DFT results

## KAuSe$_{2}$ in P4/mbm, no. 127, at 300 K
r2SCAN+rVV10 results
κ-weighted median phonon group velocity for transport along the least conductive direction: 0.94 km/s
median relaxation time of heat-carrying phonons along the lowest-κ direction: 14 ps

## Rb2NiCl5 in I4mm
mTASK results
total magnetic moment per atom: 0.12 μ_B/atom

## SrPtSi$_{2}$ in R$\bar{3}$m, no. 166
r²SCAN results
electron occupation of the 5d subshell per platinum atom: 9.0
E$_{F}$-referenced center of mass of the occupied Pt 5d partial DOS: -4.43 eV
electron occupation of the 3p subshell per silicon atom: 3.1
E$_{F}$-referenced center of mass of the occupied Si 3p partial DOS: -3.40 eV

## Fe$_{3}$Cr$_{2}$V(PO$_{4}$)$_{6}$ in P1, no. 1
r2SCAN+U results
electron occupation of the 3p subshell per phosphorus atom: 1.0
mean energy of the filled phosphorus 3p states measured from the valence band edge: -6.85 eV
electron occupation of the 2p subshell per oxygen atom: 5.1
mean energy of the filled oxygen 2p states measured from the valence band edge: -4.63 eV

## Ti$_{3}$Mo$_{2}$Al in P4/mmm, no. 123
r²SCAN results
unit-cell edge length a: 3.230 angstrom
length of lattice vector c: 9.202 angstrom
ρ$_{calc}$: 6.271 g/cm3
average nearest-neighbor distance ⟨d$_{NN}$⟩: 2.707 angstrom

## ThPtIn in P$\bar{6}$2m, no. 189
PBEsol + SOC results
ρ(300 K): 51.0 uOhm cm

## non-crystalline Zr–O (33.3 at.% Zr and 66.7 at.% O), silver in an interstitial position (Ag$_{i}$)
HSE results
remark: this method missed its lab check; a learned potential made the glass
1σ site-to-site variation in the vertical trap level above E$_{V}$, charge state change +2 to +1: 0.29 eV
1σ site-to-site variation in the vertical trap level above E$_{V}$, charge state change 0 to +1: 0.22 eV
1σ site-to-site variation in the vertical trap level above E$_{V}$, charge state change 0 to -1: 0.08 eV
1σ site-to-site variation in the vertical trap level above E$_{V}$, charge state change -1 to 0: 0.11 eV

## K$_{2}$Ti(BO$_{3}$)$_{2}$ in R$\bar{3}$m, no. 166
HSE results
computed bandgap energy: 3.61 eV

## TeAsF in P3m1
r2SCAN+D3(BJ) results
formation energy: -0.83 eV/atom

## BiVSbO$_{6}$(110) surface in C2/c, no. 15, Bi$_{2}$O$_{4}$-terminated, with VSb beneath, from the bulk band edges
r2SCAN+U results
conduction band minimum below the vacuum level: 4.04 eV

## Zr$_{6}$PtGe$_{2}$ in P$\bar{6}$2m, no. 189
r²SCAN results
electron occupation of the 4d subshell per zirconium atom: 3.1
E$_{F}$-referenced center of mass of the occupied Zr 4d partial DOS: -1.60 eV
electron occupation of the 5d subshell per platinum atom: 8.7
E$_{F}$-referenced center of mass of the occupied Pt 5d partial DOS: -4.39 eV
electron occupation of the 4s subshell per germanium atom: 1.4
E$_{F}$-referenced center of mass of the occupied Ge 4s partial DOS: -8.66 eV

## Ba2BiInS5 in Cmc21
MS2 results
unit-cell edge length a: 4.176 angstrom
cell length b: 18.445 angstrom
length of lattice vector c: 12.820 angstrom
experiment: a = 4.253, b = 18.252, c = 12.685 Å (293 K, diffraction, on the paper's own axes)

## MgBe2S3 in Cc, Ni on Mg's site
HSE results
(1+/0) charge transition level above the VBM: 0.04 eV
(1+/0) charge transition level below the CBM: 4.07 eV
(0/1-) charge transition level above the VBM: 2.68 eV
(0/1-) charge transition level below the CBM: 1.43 eV

## CaYCuAs$_{2}$(11$\bar{2}$0) surface in P6$_{3}$mc, no. 186
r²SCAN results
surface IP: 4.12 eV

## olivine LiCdPO$_{4}$
r²SCAN results
distance between the nearest phosphorus and oxygen atoms: 1.52 angstrom
distance between the nearest lithium and oxygen atoms: 2.10 angstrom
distance between the nearest cadmium and oxygen atoms: 2.23 angstrom

## non-crystalline silicon aluminum oxynitride (Al/(Si+Al) = 0.33, N/(N+O) = 0.65)
r2SCAN+rVV10 results
remark: a learned potential made the glass
phonon heat capacity C$_{v}$(100 K) in the harmonic approximation: 0.188 J/g·K
phonon heat capacity C$_{v}$(150 K) in the harmonic approximation: 0.346 J/g·K
phonon heat capacity C$_{v}$(200 K) in the harmonic approximation: 0.491 J/g·K
phonon heat capacity C$_{v}$(250 K) in the harmonic approximation: 0.615 J/g·K
phonon heat capacity C$_{v}$(300 K) in the harmonic approximation: 0.720 J/g·K
phonon heat capacity C$_{v}$(400 K) in the harmonic approximation: 0.873 J/g·K

## C$_{20}$H$_{16}$Br$_{2}$CuN$_{8}$O$_{8}$ in P$\bar{1}$, no. 2
r2SCAN+rVV10 results
Br quadrupolar coupling constant C$_{Q}$ (absolute value): 571 MHz
frequency of the uppermost Br NQR line: 290 MHz

## CsBiSSe in R3m, no. 160, +0.8% biaxial strain in the (0001) plane
HSE results
perpendicular strain ε$_{⊥}$ along the (0001) normal: -0.564 %

## RbAtBr$_{4}$ in C2/c, no. 15
r2SCAN+rVV10 results
formation energy: -0.83 eV/atom

## FeSb$_{2}$O$_{4}$ in P4$_{2}$/mbc, no. 135
BEEF-vdW results
Fe spin moment: 3.39 Bohr magnetons
experiment: ordered moment = 3.8 μB (for Fe, 4.2 K)

## C16H16BrNO2 in P-1
HSE results
computed smallest direct band-gap energy E$_{g}$,dir: 4.23 eV
computed SOC-corrected band gap: 4.16 eV

## Au$_{3}$Ag$_{2}$ in C2/m, no. 12, -2.4% biaxial strain in the (001) plane
r²SCAN results
minimum optical phonon frequency ω$_{min}$ at the Γ point (imaginary modes negative): 49.62 cm^-1

## ordered CdTe$_{0.5}$Se$_{0.5}$ in P$\bar{4}$m2, no. 115, selenium vacancy defect (Vac$_{Se}$)
r2SCAN+rVV10 with HSE06 band edges results
remark: further charges may be stable
(2+/0) charge transition level above the VBM: 0.83 eV
(2+/0) charge transition level below the CBM: 0.52 eV

## Y2Zn3Ga in Pmm2
r²SCAN results
plasma frequency: 4.96 eV
root-mean-square Fermi velocity: 5.80 ×10⁵ m/s
ρ$_{0}$ × λ: 12.2 ×10⁻¹⁶ Ω m²
lowest Drude plasma frequency: 4.07 eV
maximum plasma frequency: 6.09 eV
ρλ product along the best axis: 7.85 ×10⁻¹⁶ Ω m²